DFT-r2SCAN run on PdIn5 (P4/mmm), +1.5% uniaxial strain along [110] finished: cell volume per atom = 25.2 A^3/atom
DFT-HSE06 run on FrK2F3 (P-3m1) finished: cell volume per atom = 22.7 A^3/atom
HISS+SOC run on cubic Ta3Pt intermetallic (Pm-3n, cubic) finished: cell volume per atom = 17.1 A^3/atom
DFT-r2SCAN run on cubic ZrCu4Ga intermetallic (F-43m, cubic) finished: cell volume per atom = 13.7 A^3/atom
LDA+U run on orthorhombic CaTiO3 (Pnma, orthorhombic) finished: cell volume per atom = 10.8 A^3/atom; vs observed: volume = 11.17 Å³/atom (298 K, diffraction)
r2SCAN+U run on trigonal TbCrTeO6 (P-31c, trigonal) finished: cell volume per atom = 12.4 A^3/atom
HSE06+D3 run on orthorhombic GaAlS3 (gallium aluminum sulfide) (Cmc2_1, orthorhombic), -1.5% biaxial strain in the (010) plane finished: cell volume per atom = 19.3 A^3/atom